Simulation summary

Compound & Space group & System & Functional & Remark & Result & measured \\
\hline
Bi3NbO7 & C2221 & electrons & HSE06 + spin-orbit coupling & - & S (900 K, doping 1e+18 cm⁻³) -714 μV K⁻¹; S (900 K, doping 1e+19 cm⁻³) -516 μV K⁻¹; S (900 K, doping 1e+20 cm⁻³) -322 μV K⁻¹; S (900 K, doping 1e+21 cm⁻³) -149 μV K⁻¹ & - \\
B2 NiGa(100) & Pm-3m & terminated by a half layer of Ga, with Ni beneath & DFT (r2SCAN) & - & electron work function 4.15 eV & - \\
RbCu2Sc3Te6 & C2/m & - & r2SCAN+rVV10 & - & average QTAIM charge of Rb 0.83 e; average QTAIM charge of Cu 0.13 e; average QTAIM charge of Sc 1.67 e; average QTAIM charge of Te -1.02 e & - \\
TaNbGaB & Cm & - & hybrid DFT (HSE06) & - & DOS within ~0.4 eV of EF 0.270 states/eV per atom; maximum phonon frequency at Γ (simulation cell) 731.1 cm^-1 & - \\
Ru2NiCu & P4/mmm & Li replacing Cu (Li(Cu)), 1 in 9 & SevenNet-0 (machine-learned potential) & - & substitutional energy -0.13 eV & - \\
Sc4Ir7Ga6 & Im-3m & - & DFT (r2SCAN) & - & Fermi-level DOS projected onto Sc 3d orbitals (per eV per Sc atom) 0.32; Fermi-level DOS projected onto Ir 5d orbitals (per eV per Ir atom) 0.30; Fermi-level DOS projected onto Ga 4s orbitals (per eV per Ga atom) 0.032; Fermi-level DOS projected onto Ga 4p orbitals (per eV per Ga atom) 0.33 & - \\
SrIn2Ge & P2_1/m & - & DFT (r2SCAN) & - & Ge quadrupolar coupling magnitude 10.4 MHz; highest nuclear quadrupole resonance frequency of germanium 1.58 MHz & - \\
film of YSi on ZnTe (001) & - & - & r2SCAN with HSE06 band edges & this method failed a lab check: a barrier's change between two contacts on one III–V crystal; this method failed a lab check: a barrier's change between two nitrides or other such compounds on Si or Ge & electron barrier height 0.67 eV; hole barrier height 1.29 eV & - \\
Sr3Ag4Zn4 & Immm & - & DFT (r2SCAN) & - & NN Ag–Zn separation 2.61 angstrom; NN Sr–Ag separation 3.39 angstrom & - \\
NbVCl6 & P-31m & - & hybrid DFT (HSE06) & - & calculated minimum direct band gap 1.45 eV & - \\
Cu3Au-type NbIr3 (110)/B3 BeTe (110) interface & - & - & r2SCAN+rVV10 & - & minimum distance across the interface d_min 2.16 angstrom; interface dipole 0.708 eV & - \\
Al5P2Sb3(11-20) & R3m & 4.2 Å film & DFT (LDA) & doubtful: it includes the strain energy of another functional's geometry & surface energy 0.61 J m⁻² & - \\
AuBiSb & C2 & 121Sb Mössbauer effect & r2SCAN+rVV10 & - & isomer shift (IS) at the Sb site relative to InSb -1.69 mm/s; Sb quadrupole coupling constant 1.97 mm/s; Sb-site Vzz -4.48 ×10²¹ V/m²; EFG asymmetry parameter η at the Sb site 0.79 & - \\
Rb6CdBr8 & Fm-3m & - & r2SCAN+rVV10 & - & Rb-site Vzz 3.01 ×10²¹ V/m²; EFG asymmetry parameter η at the Rb site 0.65; Rb quadrupolar coupling magnitude 9.73 MHz; highest nuclear quadrupole resonance frequency of rubidium 5.19 MHz; Cd-site Vzz 0.00 ×10²¹ V/m² & - \\
Mg2ZnSe2S & Cmc2_1 & - & DFT (r2SCAN) & - & cell volume per atom 23.9 Å3/atom & - \\
AgCu2AsS4 & Pmn2_1 & - & DFT (r2SCAN) & - & density ρ 4.67 g cm⁻³; energy relative to competing phases 21 meV per atom; E_coh 3.41 eV/atom & - \\
K5LiAs2 & R-3m & - & DFT (r2SCAN) & - & cell volume per atom 32.3 Å3/atom & - \\
TlHgCl3 & Pnma & on the r2SCAN+rVV10 structure & G0W0 from HSE06 & - & calculated Eg 4.62 eV & band gap 2.74 eV (single crystal, 292 K, optical absorption edge) \\
Ag5AuIn2 & Pbam & - & DFT (r2SCAN) & - & Re εr at 633 nm wavelength -20; dielectric loss factor ε″ at 633 nm wavelength 9.1 & - \\
In4GaN4As & I-4m2 & - & MS0 & - & reflectivity at 589 nm 21.06 %; index of refraction at 589 nm 2.651; optical extinction coefficient at a wavelength of 589 nm 0.322; index of refraction at 193 nm 1.690; optical extinction coefficient at a wavelength of 193 nm 1.875 & - \\
C2H5ClCuO4 & P2_1/c & - & r2SCAN+rVV10 & - & ΔE_hull 98 meV per atom; E_coh 4.23 eV/atom; density ρ 2.46 g cm⁻³ & - \\
Sr2NiO3Cl & P4/nmm & - & r2SCAN+U & - & Im ε_inter at ħω = 0.5 eV 21; Im ε_inter at ħω = 0.75 eV 7.6; Im ε_inter at ħω = 1 eV 2.1; Im ε_inter at ħω = 1.25 eV 2.4; Im ε_inter at ħω = 1.5 eV 1.7; Im ε_inter at ħω = 2 eV 0.96 & - \\
BaIr & P6_3/mmc & - & r2SCAN+SOC & - & DOS within ~0.2 eV of EF 0.439 states/eV per atom; avg. Fermi velocity vF 6.378 10⁵ m/s & - \\
Co3Pt2Ni & P3m1 & - & hybrid DFT (HSE06) & - & calculated Eg 0.00 eV & - \\